We ran PET-OMAD-S (machine-learned potential) on scheelite-type MoO4Pb and found that its orientation-averaged linear thermal expansion coefficient α_L(300 K) is 16.29 ppm/°C, its Grüneisen constant γ at 300 K is 1.510, its constant-pressure heat capacity (Cp) at 300 K is 121.50 J/(mol K) and its standard entropy at 298.15 K is 162.90 J/(mol K). When it is measured, the linear thermal expansion coefficient is 18.7 10⁻⁶/K (powder, 298 to 1173 K, high-temperature X-ray diffraction), the Grüneisen parameter is 1.362 (298 K, Hill average from single-crystal elastic constants, ultrasonic pulse), the heat capacity is 119 J/(mol K) (tetragonal, single crystal) and the standard entropy is 39.7 cal/(mol K) (298 K).
We ran DFT-LDA on CdS2Zn (P-4m2) and found that its orientation-averaged linear thermal expansion coefficient α_L(300 K) is 4.697 ppm/°C, its Grüneisen constant γ at 300 K is 0.605, its constant-pressure heat capacity (Cp) at 300 K is 91.04 J/(mol K) and its standard entropy at 298.15 K is 128.52 J/(mol K).
We ran DFT-LDA on NaCl-type SeSn and found that its orientation-averaged linear thermal expansion coefficient α_L(300 K) is 18.05 ppm/°C, its Grüneisen constant γ at 300 K is 2.079, its constant-pressure heat capacity (Cp) at 300 K is 50.58 J/(mol K) and its standard entropy at 298.15 K is 91.72 J/(mol K). Experiment gives SeSn (Pnma) a standard entropy of 92 J/(mol K). Experiment gives SeSn (orthorhombic, Pnma) a heat capacity of 12.7 cal/(mol K) (300 K).
We ran DFT (PBE) on rock-salt BHf and found that its orientation-averaged linear thermal expansion coefficient α_L(300 K) is 6.294 ppm/°C, its Grüneisen constant γ at 300 K is 1.347, its constant-pressure heat capacity (Cp) at 300 K is 41.58 J/(mol K) and its standard entropy at 298.15 K is 48.06 J/(mol K).
We ran DFT (PBEsol) on B2 YZn and found that its orientation-averaged linear thermal expansion coefficient α_L(300 K) is 12.14 ppm/°C, its Grüneisen constant γ at 300 K is 1.261, its constant-pressure heat capacity (Cp) at 300 K is 50.62 J/(mol K) and its standard entropy at 298.15 K is 83.98 J/(mol K).
We ran PET-OMAD-S (machine-learned potential) on NbP2 (C2/m) and found that its orientation-averaged linear thermal expansion coefficient α_L(300 K) is 5.179 ppm/°C, its Grüneisen constant γ at 300 K is 0.969, its constant-pressure heat capacity (Cp) at 300 K is 65.34 J/(mol K) and its standard entropy at 298.15 K is 66.63 J/(mol K).
When YScP2O8 (I-4m2) is calculated with PET-OMAD-S (machine-learned potential), the orientation-averaged linear thermal expansion coefficient α_L(300 K) is 5.672 ppm/°C, the CTE perpendicular to c at 300 K is 4.999 ppm/°C, the c-axis coefficient of thermal expansion (CTE) at 300 K is 7.018 ppm/°C, the Grüneisen constant γ at 300 K is 0.975, the constant-pressure heat capacity (Cp) at 300 K is 201.2 J/(mol K) and the standard entropy at 298.15 K is 182.8 J/(mol K).
When NiPt3Al4 (Im-3m) is calculated with DFT (PBEsol), the orientation-averaged linear thermal expansion coefficient α_L(300 K) is 15.02 ppm/°C, the Grüneisen constant γ at 300 K is 3.110, the constant-pressure heat capacity (Cp) at 300 K is 194.16 J/(mol K) and the standard entropy at 298.15 K is 285.60 J/(mol K).
We ran DFT (PBEsol) on zinc-blende CdS and found that its orientation-averaged linear thermal expansion coefficient α_L(300 K) is 3.708 ppm/°C, its Grüneisen constant γ at 300 K is 0.445, its constant-pressure heat capacity (Cp) at 300 K is 46.32 J/(mol K) and its standard entropy at 298.15 K is 72.50 J/(mol K). When CdS (P63mc) is measured, the Grüneisen parameter is 0.61 (298 K). When CdS (phase not stated) is measured, the linear thermal expansion coefficient is 4.2 10⁻⁶/K (polycrystal, 300 K, pressed). When CdS (wurtzite, P63mc) is measured, the heat capacity is 48.6 J/(mol K) (single crystal, 298 K) and the standard entropy is 71 J/(mol K) (298 K).
When chalcopyrite AgGaTe2 is calculated with PET-OMAD-S (machine-learned potential), the orientation-averaged linear thermal expansion coefficient α_L(300 K) is 8.538 ppm/°C, the Grüneisen constant γ at 300 K is 0.882, the constant-pressure heat capacity (Cp) at 300 K is 97.24 J/(mol K) and the standard entropy at 298.15 K is 178.04 J/(mol K). Experimentally, it has a linear thermal expansion coefficient of 4.2 10⁻⁶/K and a standard entropy of 186.8 J/(mol K) (298 K, EMF).
We ran DFT (PBEsol) on hexagonal B2Hf and found that its orientation-averaged linear thermal expansion coefficient α_L(300 K) is 4.733 ppm/°C, its Grüneisen constant γ at 300 K is 1.379, its constant-pressure heat capacity (Cp) at 300 K is 48.30 J/(mol K) and its standard entropy at 298.15 K is 41.61 J/(mol K). Experimentally, B2Hf (P6/mmm) has a linear thermal expansion coefficient of 6.3 10⁻⁶/K (300 to 1300 K), a heat capacity of 49.45 J/(mol K) (298 K) and a standard entropy of 10.2 cal/(mol K) (298 K).
When fcc Tc is calculated with PET-OMAD-S (machine-learned potential), the orientation-averaged linear thermal expansion coefficient α_L(300 K) is 6.703 ppm/°C, the Grüneisen constant γ at 300 K is 1.898, the constant-pressure heat capacity (Cp) at 300 K is 24.20 J/(mol K) and the standard entropy at 298.15 K is 35.80 J/(mol K). Measurements on Tc (P63/mmc) find a heat capacity of 24.27 J/(mol K) (298 K). Measurements on Tc (hcp, P63/mmc) find a linear thermal expansion coefficient of 8.06 10⁻⁶/K.
When face-centered cubic Sr is calculated with PET-OMAD-S (machine-learned potential), the orientation-averaged linear thermal expansion coefficient α_L(300 K) is 23.64 ppm/°C, the Grüneisen constant γ at 300 K is 1.047, the constant-pressure heat capacity (Cp) at 300 K is 25.25 J/(mol K) and the standard entropy at 298.15 K is 53.64 J/(mol K). Measurements on Sr (Fm-3m) find a linear thermal expansion coefficient of 23 10⁻⁶/K (fcc, 293 K), a Grüneisen parameter of 0.9, a heat capacity of 26.4 J/(mol K) (α, 300 K) and a standard entropy of 52.3 J/(mol K) (α, 298 K).
We ran DFT (PBEsol) on HfNb3B8 (P6/mmm) and found that its orientation-averaged linear thermal expansion coefficient α_L(300 K) is 5.480 ppm/°C, its Grüneisen constant γ at 300 K is 1.645, its constant-pressure heat capacity (Cp) at 300 K is 196.6 J/(mol K) and its standard entropy at 298.15 K is 159.1 J/(mol K).
We ran PET-OMAD-S (machine-learned potential) on Mo (Im-3m) and found that its orientation-averaged linear thermal expansion coefficient α_L(300 K) is 5.474 ppm/°C, its Grüneisen constant γ at 300 K is 1.686, its constant-pressure heat capacity (Cp) at 300 K is 23.44 J/(mol K) and its standard entropy at 298.15 K is 29.00 J/(mol K). In experiments on it, the linear thermal expansion coefficient is 5.1 10⁻⁶/K (298 to 373 K), the Grüneisen parameter is 1.6 (bcc), the heat capacity is 24.1 J/(mol K) and the standard entropy is 28.56 J/(mol K) (298 K).
When zinc-blende GaP is calculated with DFT (PBEsol), the orientation-averaged linear thermal expansion coefficient α_L(300 K) is 5.013 ppm/°C, the Grüneisen constant γ at 300 K is 0.700, the constant-pressure heat capacity (Cp) at 300 K is 43.76 J/(mol K) and the standard entropy at 298.15 K is 52.40 J/(mol K). Experiment gives it a linear thermal expansion coefficient of 4.65 10⁻⁶/K (cubic), a Grüneisen parameter of 0.76 (high-temperature value, thermal expansion), a heat capacity of 44.2 J/(mol K) (300 K) and a standard entropy of 51.4 J/(mol K) (zincblende, 298.15 K).
When rock-salt NbC (Fm-3m) is calculated with DFT (PBEsol), the orientation-averaged linear thermal expansion coefficient α_L(300 K) is 5.637 ppm/°C, the Grüneisen constant γ at 300 K is 1.940, the constant-pressure heat capacity (Cp) at 300 K is 37.54 J/(mol K) and the standard entropy at 298.15 K is 35.18 J/(mol K). Measurements on NbC (Fm-3m) find a linear thermal expansion coefficient of 6.6 10⁻⁶/K (B1 (NaCl), MC_x), a heat capacity of 36.8 J/(mol K) (298 K) and a standard entropy of 8.9 cal/(mol K) (298 K).
We ran DFT (PBEsol) on body-centered cubic Ba (at p = 1.5 GPa) and found that its orientation-averaged linear thermal expansion coefficient α_L(300 K) is 8.296 ppm/°C, its Grüneisen constant γ at 300 K is 0.385, its constant-pressure heat capacity (Cp) at 300 K is 25.71 J/(mol K) and its standard entropy at 298.15 K is 60.68 J/(mol K). In the lab, Ba (Im-3m) at ambient pressure shows a linear thermal expansion coefficient of 20.6 10⁻⁶/K (298 K, CRC Handbook value) and a standard entropy of 63 J/(mol K) (298 K). In the lab, Ba (bcc, Im-3m) at ambient pressure shows a Grüneisen parameter of 0.9 and a heat capacity of 28.07 J/(mol K) (298 K).
When AuIn2 (Fm-3m) is calculated with DFT (PBE), the orientation-averaged linear thermal expansion coefficient α_L(300 K) is 22.51 ppm/°C, the Grüneisen constant γ at 300 K is 2.166, the constant-pressure heat capacity (Cp) at 300 K is 77.67 J/(mol K) and the standard entropy at 298.15 K is 148.98 J/(mol K).
When rock-salt BaO (Fm-3m) is calculated with DFT (PBEsol), the orientation-averaged linear thermal expansion coefficient α_L(300 K) is 15.11 ppm/°C, the Grüneisen constant γ at 300 K is 1.874, the constant-pressure heat capacity (Cp) at 300 K is 48.32 J/(mol K) and the standard entropy at 298.15 K is 73.70 J/(mol K). Experimentally, BaO (Fm-3m) has a linear thermal expansion coefficient of 12.8 10⁻⁶/K, a Grüneisen parameter of 1.56, a heat capacity of 47.278 J/(mol K) (298.15 K) and a standard entropy of 70.2 J/(mol K) (298 K).
When rock-salt CTi is calculated with DFT (PBEsol), the orientation-averaged linear thermal expansion coefficient α_L(300 K) is 5.571 ppm/°C, the Grüneisen constant γ at 300 K is 1.567, the constant-pressure heat capacity (Cp) at 300 K is 34.18 J/(mol K) and the standard entropy at 298.15 K is 23.82 J/(mol K). In the lab, it shows a linear thermal expansion coefficient of 7.4 10⁻⁶/K (B1 (NaCl), MC_x), a heat capacity of 34.3 J/(mol K) (298 K) and a standard entropy of 24.27 J/(mol K) (298 K).
We ran PET-OMAD-S (machine-learned potential) on ZnTe (F-43m) and found that its orientation-averaged linear thermal expansion coefficient α_L(300 K) is 8.115 ppm/°C, its Grüneisen constant γ at 300 K is 0.838, its constant-pressure heat capacity (Cp) at 300 K is 48.34 J/(mol K) and its standard entropy at 298.15 K is 81.82 J/(mol K). Experimentally, it has a linear thermal expansion coefficient of 8.2 10⁻⁶/K (300 K), a Grüneisen parameter of 0.07 (zincblende, low-temperature limit, from thermal expansion), a heat capacity of 51 J/(mol K) (cubic, 300 K) and a standard entropy of 81.94 J/(mol K) (298.15 K, adiabatic calorimetry).
We ran DFT (PBEsol) on rock-salt NY and found that its orientation-averaged linear thermal expansion coefficient α_L(300 K) is 8.221 ppm/°C, its Grüneisen constant γ at 300 K is 1.753, its constant-pressure heat capacity (Cp) at 300 K is 42.06 J/(mol K) and its standard entropy at 298.15 K is 41.88 J/(mol K). In the lab, NY (Fm-3m) shows a heat capacity of 39.3 J/(mol K) (298 K) and a standard entropy of 37.7 J/(mol K) (298 K).
We ran PET-OMAD-S (machine-learned potential) on zinc-blende CSn and found that its orientation-averaged linear thermal expansion coefficient α_L(300 K) is 4.346 ppm/°C, its Grüneisen constant γ at 300 K is 0.867, its constant-pressure heat capacity (Cp) at 300 K is 37.20 J/(mol K) and its standard entropy at 298.15 K is 41.04 J/(mol K).